First-principles data

r2SCAN predicts that Ba2ZnMoO6 (space group Fm-3m) (remark: without LO-TO splitting) has a maximum zone-center phonon frequency (no LO-TO splitting) of 779 cm⁻¹. Experimentally, it has a highest zone-centre phonon of 785 cm⁻¹ (powder, Raman).